pyrochlore Eu2O7Pt2; HSE06; calculated VBM–CBM gap 2.49 eV
TlCoScCl6 (C2); r2SCAN+U+rVV10; separation of the two highest valence bands in the VBM spin channel 0.06 eV
Fm-3m NdTe(100) on Fm-3m Cu(100); r2SCAN+rVV10; work of separation W_sep 1.68 J/m^2; shortest distance across the interface 2.65 Å; work function difference (NdTe minus Cu) -1.57 eV
InO8P2Y (I-4m2, no. 119); r²SCAN; G-modulus 65.1 GPa; E-modulus 171 GPa; Poisson's ratio 0.31; density ρ 4.73 g/cc; bulk modulus B 144 GPa; universal elastic anisotropy index 2.5
B4MnZr (Pbam, no. 55); r²SCAN; maximum spin moment within an atomic sphere 1.83 Bohr magnetons; energy difference E_non-AM − E_AM between the most stable non-altermagnetic and altermagnetic orders -18 meV per magnetic atom
Ti2Co3Ga2 (R-3m); r²SCAN; titanium 3d occupation number per atom 2.9; Ti 3d-band center vs. E_F (occupied states) -2.35 eV; cobalt 3d occupation number per atom 7.9; Co 3d-band center vs. E_F (occupied states) -2.05 eV; gallium 4s occupation number per atom 1.1; Ga 4s-band center vs. E_F (occupied states) -7.18 eV
AgI(110) (F-43m)/Sb2Se3(100) (Pnma); r2SCAN+rVV10; work of separation W_sep 0.184 J/m^2; shortest distance across the interface 2.71 Å; interfacial dipole energy 0.657 eV
Sc2S3 (R-3), compare: structure; LDA; volume V calculated within the local density approximation (LDA) 20.39 Å³/atom; E_f (LDA) -1.997 eV atom⁻¹; vs experimental value: Sc2S3 (Fddd): formation enthalpy = -1171.5 kJ/mol (298 K)
Hf4MoPd (P4/mmm, no. 123); r²SCAN; CIELAB lightness 77; color coordinate a* 1; yellowness (b*) -4; chroma (C*_ab) 4
Ag2CuIn4 (C2/m), at 1 GPa; PBEsol; V/N 20.2 Å³/atom
NbNi6Ga (P4/mmm); r²SCAN; second-order elastic constant C11 316 GPa; second-order elastic constant C12 164 GPa; second-order elastic constant C13 174 GPa; second-order elastic constant C33 297 GPa; second-order elastic constant C44 137 GPa; second-order elastic constant C66 128 GPa
Ag3In (I4/mmm, no. 139); MS-PBEl; V/N 18.2 Å³/atom; vs experimental value: Ag3In (Pm-3m): volume = 17.79 Å³/atom (diffraction)
CaNiIn4 (Cmcm); r²SCAN; second-order elastic constant C11 109 GPa; second-order elastic constant C12 31.1 GPa; second-order elastic constant C13 50.9 GPa; second-order elastic constant C22 110 GPa; second-order elastic constant C23 43.0 GPa; second-order elastic constant C33 86.4 GPa
F6LiRbRu (P312, no. 149); HSE06; calculated VBM–CBM gap 2.56 eV
MnIn2 (P4/mmm); r²SCAN; elastic modulus C12 2.42 GPa; elastic modulus C13 34.70 GPa; elastic modulus C44 35.32 GPa; largest local spin magnetic moment μ_spin 3.664 Bohr magnetons; longitudinal sound velocity v_l (polycrystalline) 3.627 km/s; S-wave velocity of the polycrystalline material 2.141 km/s
GeIn2MgN4 (Pc, no. 7); r2SCANh; calculated minimum vertical gap between the valence and conduction bands 2.07 eV; calculated band gap with SOC 2.07 eV; density ρ 5.92 g/cc; E_hull (compound itself excluded from the hull) 12 meV/atom